Measured properties

Ca3P2O8 (R-3m, hexagonal axes, 39 atoms per cell, diffraction) | measured | volume of the unit cell 445.5 Å³
ZrW2 (Fd-3m, Z = 8, diffraction) | measured | volume of the unit cell 441.6 Å³
USiS (tetragonal, P4/nmm, 6 atoms per cell) | measured | volume of the unit cell 117.6 Å³
Cu7Te4 (P3m1, Z = 2, diffraction) | measured | volume of the unit cell 428.7 Å³